crystal, space group, case, method, remark, result, experimental value
Pt(111) on VN(110) (rock salt structure), -, -, r2SCAN+rVV10, -, work of separation 3.51 J/m²; work of adhesion (at most twice the metal's surface energy) 3.51 J/m²; contact angle 48 degrees; spacing 2.05 Å, -
CuAu-ordered Ga2SbAs, -, -, DFT-r2SCAN, -, band edge's slope at 300 K (valence edge at a fixed lattice) 0.11 meV/K; band edge's zero point shift (valence edge at a fixed lattice) 14 meV; band edge's shift at 300 K (valence edge at a fixed lattice) 39 meV, -
chalcopyrite cadmium tin phosphide, -, "Cl on the P site, substitution level 1/16", DFT-HSE06, -, lattice constant a 5.941 Å; lattice constant c 11.75 Å; mean distance from the doped site to its 4 nearest neighbours 2.882 Å; change in volume per atom 1.610 %, -
VNi2Ag, P4/mmm, -, PET-OMat-S (machine-learned potential), -, elastic constant C44 72.70 GPa; Poisson's ratio (Hill average) 0.356; longitudinal speed of sound in a polycrystal 4.903 km/s; transverse speed of sound in a polycrystal 2.318 km/s; elastic Debye temperature 329.5 K, -
B20 iron monosilicide, -, -, DFT-r2SCAN, -, highest phonon frequency 463 cm-1; mean phonon frequency 287 cm-1; Debye temperature of the mean phonon frequency 551 K; widest phonon gap 29 cm-1; zero point energy 53.4 meV/atom; isochoric specific heat at 298 K 0.502 J/(g K), Debye temperature = 515 K (calorimetric)
Tl3In2Cl2Br3, Cm, -1.2% (001) biaxial strain, DFT-HSE06, -, calculated band gap 2.42 eV, -
sphalerite (zinc sulfide), -, uniaxially strained by -2% along [001], PBEsol+U+D3(BJ)-ATM, -, lowest optical phonon at the zone centre (negative if imaginary) 294.4 cm⁻¹; mean electronic relative permittivity 5.838; long-wavelength refractive index (mean over directions) 2.416; birefringence (extraordinary less ordinary index) -0.022, "unstrained ZnS (wurtzite, P63mc): size of the birefringence = 0.004 (single crystal, at 1400 nm); unstrained ZnS (zincblende, F-43m): electronic permittivity = 5.07, refractive index = 2.37 (average index)"
La2Rh2Au3, C2/m, -, DFT-r2SCAN, -, elastic constant (C44) 35.1 GPa; elastic constant (C55) 38.4 GPa; elastic constant (C66) 32.4 GPa; elastic constant (C15) -3.0 GPa; elastic constant (C25) 10.8 GPa; elastic constant (C35) -7.3 GPa, -
TmRuB2, Pnma, -, DFT-r2SCAN, -, absorption of a small sphere in water (400 to 700 nm) 13 μm²/μm³; absorption of a small sphere in water (700 to 1350 nm) 4.5 μm²/μm³, -
Na4Li11Sr8CuSi8O32, I-4, -, DFT-r2SCAN, -, density 3.73 g/cm³; energy above competing phases 38 meV/atom; cohesive energy 5.41 eV/atom, -
Sm3MnGaS7, P63, -, DFT-r2SCAN, -, quadrupole coupling size (Ga) 2.23 MHz; highest NQR line (Ga) 1.12 MHz, -
K2MoBrCl6, P1, -, r2SCAN+U+rVV10, -, formation energy -1.36 eV/atom, -
BiGaSe3, Ama2, -, HSE06 + spin-orbit coupling, -, undoped Seebeck coefficient with scattering by density of states (900 K) -746 μV/K, -
C14H11N3O5, P-1, -, r2SCAN+rVV10, -, "electrons per atom (filled shells, N 2p) 2.3; band centre from the valence band top (filled shells, N 2p) -6.92 eV", -
CdZn, Pm-3m, -, vdW-DF-cx, -, density of states within about 0.2 eV of the Fermi level 0.360 states/eV per atom, -
full-Heusler MnFe2Si, -, uniaxially strained by -0.75% along [001], MS0, -, net magnetic moment 0.75 μB/atom, unstrained MnFe2Si (Fm-3m): saturation moment per atom = 0.575 μB (saturation magnetization)
ScMgZr2, Pmm2, -, DFT-r2SCAN, -, states at the Fermi level per eV per atom of its element (Sc 3d) 0.81; states at the Fermi level per eV per atom of its element (Zr 4d) 0.87, -
ZnN2H4Te, P21, -, r2SCAN+rVV10, -, switching barrier upper bound 384 meV/atom; polar well depth upper bound 131 meV/atom; non-polar reference's energy above the crystal 131 meV/atom, -
Ba2Cu3O4Br2, I4/mmm, -, r2SCAN+U, -, nearest neighbours (Cu–O) 1.94 Å; nearest neighbours (Ba–O) 2.76 Å; nearest neighbours (Ba–Br) 3.29 Å, -
AgRhS2, R-3m, -, r2SCAN + spin-orbit coupling, "The undoped crystal's own electrons and holes change the coefficient by 10 μV/K or more up to 10¹⁸ per cm³ at 600 K and up to 10¹⁹ at 900 K, and the second set's often at heavier doping and lower temperature too. Those values, of which some even have their sign reversed, hang on the gap, and on giving electrons and holes the same relaxation time. r2SCAN usually makes a gap too narrow. HSE06 gives these bands a gap of 1.64 eV", "undoped Seebeck coefficient (a, 600 K) -540 μV/K; undoped Seebeck coefficient (a, 900 K) -373 μV/K; undoped Seebeck coefficient (c, 600 K) -503 μV/K; undoped Seebeck coefficient (c, 900 K) -369 μV/K", -
Y6ZnSe3S2, C2/m, -, DFT-r2SCAN, -, volume 23.3 Å³/atom, -
C15H11BF2N2, C2/c, -, r2SCAN+rVV10, -, energy above hull 201 meV/atom; cohesive energy 5.40 eV/atom; density 1.47 g/cm³, -
Ba3Sc2TaO9, P-3m1, -, DFT-r2SCAN, -, net magnetic moment 0.07 μB/atom, -
Cs2Pb2Te3, C2/c, -, r2SCAN+rVV10, -, field gradient Vzz (Cs) 4.47 ×10²¹ V/m²; field gradient's asymmetry (Cs) 0.48; quadrupole coupling size (Cs) 0.371 MHz; highest NQR line (Cs) 0.078 MHz; field gradient Vzz (Pb) -13.7 ×10²¹ V/m²; field gradient's asymmetry (Pb) 0.16, -